Simulation summary

When Cs3Sb2Br9 (space group P-3m1) is calculated with r²SCAN+rVV10, the bandgap pressure coefficient α_P is -124 meV/GPa, the calculated dE_g/d ln V is 1.95 eV, the calculated direct-gap volume deformation potential a_V is 1.95 eV and the B is 15.7 GPa. As measured, Cs3Sb2Br9 (P-3m1) has a bulk modulus of 13.1 GPa (trigonal layered halide perovskite, powder, high-pressure synchrotron XRD).